Task: estimate the r2SCAN result for Np₂Pt₂In intermetallic (P4/mbm).
Answer: E_f -0.97 eV per atom

As measured, MgTe (P63mc) has a formation enthalpy of -208 kJ/mol (powder, tabulated experimental enthalpy).
Task: estimate the optB88-vdW result for wurtzite MgTe (P6₃mc).
Answer: E_f -0.95 eV per atom

Q: What does r2SCAN give for BaCaAsH (P63mc)?
A: The E_f is -1.10 eV per atom.

Task: estimate the rev-vdW-DF2 result for SnGe7Se4Te4 (Pm).
Answer: E_f -0.16 eV per atom

Task: estimate the LDA result for Pd₂Au₅AgHg intermetallic (P1̄) (ordering with P1̄ symmetry, 100% of pairs unlike) (remark: doubtful: it includes the strain energy of another functional's geometry).
Answer: E_f -0.09 eV per atom

Q: What does r2SCAN+rVV10 give for the lithium calcium zirconium chloride Li₂CaZrCl₈ (P1̄)?
A: The E_f is -2.28 eV per atom.

Task: estimate the r2SCAN+D4 result for ordered Cd₀.₂₅Zn₀.₇₅O (P4̄m2).
Answer: E_f -1.53 eV per atom

Q: What does vdW-DF-C09 give for Sc₄BiSb₃Se₄ (I4mm) (remark: doubtful: it includes the strain energy of another functional's geometry)?
A: The E_f is -1.15 eV per atom.

Q: What does r2SCAN give for the strontium palladium arsenide SrPd₆As₂ (P4/mmm)?
A: The E_f is -0.50 eV per atom.

Q: What does r2SCAN give for the calcium tungsten phosphide Ca₃W₂P₆ (I4/mmm)?
A: The E_f is -0.62 eV per atom.

Task: estimate the optB86b-vdW result for CdBe₅S₅Se (P3m1).
Answer: E_f -1.01 eV per atom

Q: What does RPA@r2SCAN give for TaZrInAl intermetallic (P4mm)?
A: The E_f is -0.23 eV per atom.

Task: estimate the AM05 result for the lithium magnesium aluminum oxide LiMg₂AlO₄ (I4̄2m) (remark: doubtful: it includes the strain energy of another functional's geometry).
Answer: E_f -2.60 eV per atom

Task: estimate the r2SCAN+rVV10 result for the potassium scandium plutonium telluride K₂ScPuTe₄ (P2/m).
Answer: E_f -1.46 eV per atom

Task: estimate the r2SCAN result for the iron aluminum germanide FeAlGe₂ (Cmmm).
Answer: E_f -0.03 eV per atom

Experiment gives NiCO3 (R-3c) a formation enthalpy of -162.7 kcal/mol, or -1.411 eV/atom (298 K).
Q: What does B3LYP give for NiCO₃ (R3̄c)?
A: The E_f is -1.50 eV per atom.

Q: What does r2SCAN give for SrZnSb (P63/mmc)?
A: The E_f is -0.68 eV per atom.

Q: What does r2SCAN+U give for the strontium copper iron oxide Sr₂CuFeO₆ (P4/mmm)?
A: The E_f is -1.93 eV per atom.

Q: What does PBEsol give for ordered Hg₀.₅Cd₀.₅Te (P6₃mc)?
A: The E_f is -0.25 eV per atom.

Q: What does r2SCAN give for Mg₃Zr₅ intermetallic (Cmmm)?
A: The E_f is 0.07 eV per atom.

Task: estimate the r2SCAN result for TaWMo intermetallic (Fmm2).
Answer: E_f -0.08 eV per atom

Q: What does r2SCAN give for Hf₃Ti₂Ir₃ intermetallic (P6₃/mcm)?
A: The E_f is -0.90 eV per atom.

Q: What does r2SCAN give for the indium niobium sulfide InNb₂S₄ (Imm2)?
A: The E_f is -1.14 eV per atom.

Task: estimate the r2SCAN+D3(BJ) result for Na₄SrTe₂F₂ (P4/mmm).
Answer: E_f -1.82 eV per atom